PET-OMAD-S (machine-learned potential) run on zinc-blende gallium antimonide (GaSb) finished: mean linear thermal expansion coefficient at 300 K = 6.708 10⁻⁶/K, mean Grüneisen parameter at 300 K = 0.694, heat capacity at constant pressure at 300 K = 47.88 J/(mol K), entropy at 298.15 K = 78.60 J/(mol K) [experiment: linear thermal expansion coefficient 6.9 10⁻⁶/K (zincblende, 300 K), Grüneisen parameter 0.75 (high-temperature value, thermal expansion), heat capacity 48 J/(mol K), standard entropy 18.18 cal/(mol K) (298.15 K)]
PBEsol run on perovskite potassium magnesium fluoride (KMgF3) (space group Pm-3m) finished: mean linear thermal expansion coefficient at 300 K = 18.36 10⁻⁶/K, mean Grüneisen parameter at 300 K = 1.450, heat capacity at constant pressure at 300 K = 110.35 J/(mol K), entropy at 298.15 K = 122.40 J/(mol K) [experiment: Grüneisen parameter 1.6]
PET-OMAD-S (machine-learned potential) run on TiRh3 (space group Pm-3m) finished: mean linear thermal expansion coefficient at 300 K = 8.414 10⁻⁶/K, mean Grüneisen parameter at 300 K = 2.072, heat capacity at constant pressure at 300 K = 95.20 J/(mol K), entropy at 298.15 K = 122.08 J/(mol K)
PBEsol run on rock-salt tantalum carbide (TaC) (space group Fm-3m), at 4 GPa finished: mean linear thermal expansion coefficient at 300 K = 4.945 10⁻⁶/K, mean Grüneisen parameter at 300 K = 1.921, heat capacity at constant pressure at 300 K = 36.92 J/(mol K), entropy at 298.15 K = 40.64 J/(mol K) [experiment: TaC (Fm-3m) at ambient pressure: linear thermal expansion coefficient 6.7 10⁻⁶/K (ceramic, mean up to this temperature), heat capacity 8.76 cal/(mol K) (298.15 K, low-temperature calorimetry), standard entropy 10.1 cal/(mol K) (298 K, S298 - S0, without zero-point entropy)]
PBEsol run on HfNiGe (space group F-43m) finished: mean linear thermal expansion coefficient at 300 K = 7.661 10⁻⁶/K, mean Grüneisen parameter at 300 K = 1.528, heat capacity at constant pressure at 300 K = 70.47 J/(mol K), entropy at 298.15 K = 91.02 J/(mol K)
PET-OMAD-S (machine-learned potential) run on rhombohedral TiV2B6 (space group R-3m) finished: mean linear thermal expansion coefficient at 300 K = 7.211 10⁻⁶/K, mean Grüneisen parameter at 300 K = 1.706, heat capacity at constant pressure at 300 K = 135.45 J/(mol K), entropy at 298.15 K = 91.89 J/(mol K)
PET-OMAD-S (machine-learned potential) run on RbKTe (space group F-43m) finished: mean linear thermal expansion coefficient at 300 K = 28.57 10⁻⁶/K, mean Grüneisen parameter at 300 K = 1.224, heat capacity at constant pressure at 300 K = 76.26 J/(mol K), entropy at 298.15 K = 156.24 J/(mol K)
PET-OMAD-S (machine-learned potential) run on body-centered cubic molybdenum (Mo) finished: mean linear thermal expansion coefficient at 300 K = 5.466 10⁻⁶/K, mean Grüneisen parameter at 300 K = 1.684, heat capacity at constant pressure at 300 K = 23.44 J/(mol K), entropy at 298.15 K = 29.02 J/(mol K) [experiment: linear thermal expansion coefficient 5 10⁻⁶/K (polycrystal, 298 to 373 K, dilatometry), Grüneisen parameter 1.57 (293 K, from expansion), heat capacity 24.1 J/(mol K) (solid), standard entropy 29 J/(mol K) (cubic, 298 K)]
PBEsol run on AlB2-type titanium diboride (TiB2) (space group P6/mmm) finished: mean linear thermal expansion coefficient at 300 K = 4.626 10⁻⁶/K, mean Grüneisen parameter at 300 K = 1.274, heat capacity at constant pressure at 300 K = 43.65 J/(mol K), entropy at 298.15 K = 26.913 J/(mol K) [experiment: linear thermal expansion coefficient 7.5 10⁻⁶/K (approximate mean value), heat capacity 10.58 cal/(mol K) (298 K), standard entropy 28.5 J/(mol K) (hexagonal, 298 K)]
PBEsol run on tetragonal Y2SeS (space group P4/mmm) finished: mean linear thermal expansion coefficient at 300 K = 12.43 10⁻⁶/K, mean Grüneisen parameter at 300 K = 1.952, heat capacity at constant pressure at 300 K = 97.00 J/(mol K), entropy at 298.15 K = 135.40 J/(mol K)
PBEsol run on RuOs3Al8 (space group Immm) finished: mean linear thermal expansion coefficient at 300 K = 7.394 10⁻⁶/K, mean Grüneisen parameter at 300 K = 1.686, heat capacity at constant pressure at 300 K = 260.3 J/(mol K), entropy at 298.15 K = 272.8 J/(mol K)
PBEsol run on ZnHgTe2 (space group P-4m2) finished: mean linear thermal expansion coefficient at 300 K = 7.049 10⁻⁶/K, mean Grüneisen parameter at 300 K = 0.762, heat capacity at constant pressure at 300 K = 97.56 J/(mol K), entropy at 298.15 K = 187.80 J/(mol K)
PBEsol run on cubic lithium hydride (LiH) (space group Fm-3m), at 5 GPa (remark: doubtful) finished: mean linear thermal expansion coefficient at 300 K = 17.24 10⁻⁶/K, mean Grüneisen parameter at 300 K = 0.984, heat capacity at constant pressure at 300 K = 24.40 J/(mol K), entropy at 298.15 K = 15.158 J/(mol K) [experiment: LiH (Fm-3m) at ambient pressure: linear thermal expansion coefficient 34.3 10⁻⁶/K (298 K), heat capacity 27.87 J/(mol K) (298 K), standard entropy 20 J/(mol K) (298.15 K)]
PBE run on B2 ZrRu (space group Pm-3m) finished: mean linear thermal expansion coefficient at 300 K = 6.996 10⁻⁶/K, mean Grüneisen parameter at 300 K = 1.691, heat capacity at constant pressure at 300 K = 48.22 J/(mol K), entropy at 298.15 K = 65.18 J/(mol K)
PET-OMAD-S (machine-learned potential) run on cubic Sc4BiSb3 (space group Pm-3m) finished: mean linear thermal expansion coefficient at 300 K = 12.46 10⁻⁶/K, mean Grüneisen parameter at 300 K = 1.575, heat capacity at constant pressure at 300 K = 193.76 J/(mol K), entropy at 298.15 K = 293.84 J/(mol K)
PET-OMAD-S (machine-learned potential) run on cubic BaSr3 (space group Fm-3m) finished: mean linear thermal expansion coefficient at 300 K = 27.74 10⁻⁶/K, mean Grüneisen parameter at 300 K = 1.113, heat capacity at constant pressure at 300 K = 101.64 J/(mol K), entropy at 298.15 K = 225.24 J/(mol K)
PBEsol run on KI (space group Fm-3m) finished: mean linear thermal expansion coefficient at 300 K = 40.90 10⁻⁶/K, mean Grüneisen parameter at 300 K = 1.576, heat capacity at constant pressure at 300 K = 52.14 J/(mol K), entropy at 298.15 K = 106.80 J/(mol K) [experiment: linear thermal expansion coefficient 40 10⁻⁶/K (NaCl structure, 283 K, dilatometer), Grüneisen parameter 1.63 (298.15 K, thermodynamic), heat capacity 52.8 J/(mol K) (300 K), standard entropy 106.3 J/(mol K) (298.15 K)]
PET-OMAD-S (machine-learned potential) run on B2 IrAl (space group Pm-3m) finished: mean linear thermal expansion coefficient at 300 K = 8.390 10⁻⁶/K, mean Grüneisen parameter at 300 K = 2.061, heat capacity at constant pressure at 300 K = 45.30 J/(mol K), entropy at 298.15 K = 54.86 J/(mol K)
PET-OMAD-S (machine-learned potential) run on rock-salt yttrium monoselenide (YSe) finished: mean linear thermal expansion coefficient at 300 K = 9.701 10⁻⁶/K, mean Grüneisen parameter at 300 K = 1.302, heat capacity at constant pressure at 300 K = 48.24 J/(mol K), entropy at 298.15 K = 72.60 J/(mol K)
PBEsol run on rock-salt hafnium carbide (HfC) (space group Fm-3m) finished: mean linear thermal expansion coefficient at 300 K = 5.340 10⁻⁶/K, mean Grüneisen parameter at 300 K = 1.601, heat capacity at constant pressure at 300 K = 37.90 J/(mol K), entropy at 298.15 K = 38.80 J/(mol K) [experiment: linear thermal expansion coefficient 6.4 10⁻⁶/K (cubic, 298 to 1273 K), heat capacity 37.4 J/(mol K) (B1), standard entropy 9.85 cal/(mol K) (298 K)]
PET-OMAD-S (machine-learned potential) run on sphalerite zinc selenide (ZnSe) finished: mean linear thermal expansion coefficient at 300 K = 6.947 10⁻⁶/K, mean Grüneisen parameter at 300 K = 0.743, heat capacity at constant pressure at 300 K = 47.54 J/(mol K), entropy at 298.15 K = 72.52 J/(mol K) [experiment: linear thermal expansion coefficient 7.1 10⁻⁶/K (sphalerite), Grüneisen parameter 0 (zincblende, low-temperature limit, from thermal expansion), heat capacity 49 J/(mol K) (300 K), standard entropy 16.8 cal/(mol K) (298 K)]
PBE run on rock-salt lead selenide (PbSe) (space group Fm-3m), at 2 GPa finished: mean linear thermal expansion coefficient at 300 K = 17.04 10⁻⁶/K, mean Grüneisen parameter at 300 K = 2.010, heat capacity at constant pressure at 300 K = 50.62 J/(mol K), entropy at 298.15 K = 100.36 J/(mol K) [experiment: PbSe (Fm-3m) at ambient pressure: heat capacity 50.2 J/(mol K) (298.15 K, evaluated compilation), standard entropy 102.5 J/(mol K) (298 K); PbSe (NaCl type, Fm-3m) at ambient pressure: Grüneisen parameter 1.65; PbSe (cubic, Fm-3m) at ambient pressure: linear thermal expansion coefficient 19.4 10⁻⁶/K (300 K)]
PET-OMAD-S (machine-learned potential) run on Cu (space group Fm-3m), at 3 GPa finished: mean linear thermal expansion coefficient at 300 K = 14.51 10⁻⁶/K, mean Grüneisen parameter at 300 K = 2.062, heat capacity at constant pressure at 300 K = 24.01 J/(mol K), entropy at 298.15 K = 30.86 J/(mol K) [experiment: Cu (Fm-3m) at ambient pressure: linear thermal expansion coefficient 16.5 10⁻⁶/K (298 K, CRC Handbook value); Cu (fcc, Fm-3m) at ambient pressure: Grüneisen parameter 2.02 (298 K), heat capacity 24.5 J/(mol K) (293 K), standard entropy 33.3 J/(mol K) (298 K)]
PET-OMAD-S (machine-learned potential) run on B2 BeRh finished: mean linear thermal expansion coefficient at 300 K = 9.932 10⁻⁶/K, mean Grüneisen parameter at 300 K = 1.893, heat capacity at constant pressure at 300 K = 41.80 J/(mol K), entropy at 298.15 K = 44.12 J/(mol K)
PBEsol run on cubic niobium iron antimonide (NbFeSb) (space group F-43m) finished: mean linear thermal expansion coefficient at 300 K = 6.549 10⁻⁶/K, mean Grüneisen parameter at 300 K = 1.624, heat capacity at constant pressure at 300 K = 69.12 J/(mol K), entropy at 298.15 K = 83.19 J/(mol K) [experiment: linear thermal expansion coefficient 9 10⁻⁶/K (polycrystal, 99% dense, 300 to 1073 K, push-rod dilatometer)]
PBEsol run on monoclinic Al3InN4 (space group Cm) finished: mean linear thermal expansion coefficient at 300 K = 3.237 10⁻⁶/K, mean Grüneisen parameter at 300 K = 0.743, heat capacity at constant pressure at 300 K = 133.12 J/(mol K), entropy at 298.15 K = 109.12 J/(mol K)
PBEsol run on tetragonal InBP2 (space group P-4m2) finished: mean linear thermal expansion coefficient at 300 K = 4.136 10⁻⁶/K, mean Grüneisen parameter at 300 K = 0.652, heat capacity at constant pressure at 300 K = 80.60 J/(mol K), entropy at 298.15 K = 89.36 J/(mol K)
PET-OMAD-S (machine-learned potential) run on rock-salt niobium monocarbide (NbC) (space group Fm-3m), at 2 GPa finished: mean linear thermal expansion coefficient at 300 K = 9.330 10⁻⁶/K, mean Grüneisen parameter at 300 K = 2.680, heat capacity at constant pressure at 300 K = 38.48 J/(mol K), entropy at 298.15 K = 40.60 J/(mol K) [experiment: NbC (B1, Fm-3m) at ambient pressure: heat capacity 36.8 J/(mol K); NbC (Fm-3m) at ambient pressure: standard entropy 35.4 J/(mol K) (298 K); NbC (face-centred cubic, Fm-3m) at ambient pressure: linear thermal expansion coefficient 6.5 10⁻⁶/K (293 to 1273 K)]
LDA run on rock-salt SrS (space group Fm-3m) finished: mean linear thermal expansion coefficient at 300 K = 12.21 10⁻⁶/K, mean Grüneisen parameter at 300 K = 1.414, heat capacity at constant pressure at 300 K = 47.82 J/(mol K), entropy at 298.15 K = 66.20 J/(mol K) [experiment: linear thermal expansion coefficient 14 10⁻⁶/K (rock salt, 298 K), heat capacity 48.7 J/(mol K) (298.15 K, evaluated compilation), standard entropy 68.2 J/(mol K) (cubic, 298 K)]
PBE run on B1 sodium fluoride (NaF) finished: mean linear thermal expansion coefficient at 300 K = 33.62 10⁻⁶/K, mean Grüneisen parameter at 300 K = 1.571, heat capacity at constant pressure at 300 K = 47.76 J/(mol K), entropy at 298.15 K = 53.54 J/(mol K) [experiment: linear thermal expansion coefficient 36 10⁻⁶/K (293 K), Grüneisen parameter 1.503 (rock salt, 300 K, from expansion, bulk modulus, heat capacity), heat capacity 11 cal/(mol K) (298 K), standard entropy 51.2 J/(mol K) (cubic, 298 K)]
PET-OMAD-S (machine-learned potential) run on tetragonal CuPt (space group P4/mmm) finished: mean linear thermal expansion coefficient at 300 K = 13.81 10⁻⁶/K, mean Grüneisen parameter at 300 K = 2.720, heat capacity at constant pressure at 300 K = 49.34 J/(mol K), entropy at 298.15 K = 73.94 J/(mol K)
PBEsol run on rock-salt potassium bromide (KBr) (space group Fm-3m) finished: mean linear thermal expansion coefficient at 300 K = 40.22 10⁻⁶/K, mean Grüneisen parameter at 300 K = 1.618, heat capacity at constant pressure at 300 K = 51.92 J/(mol K), entropy at 298.15 K = 96.40 J/(mol K) [experiment: linear thermal expansion coefficient 38.5 10⁻⁶/K (rocksalt), Grüneisen parameter 1.46 (NaCl structure, thermodynamic), heat capacity 52.3 J/(mol K) (298 K), standard entropy 95.9 J/(mol K) (298 K)]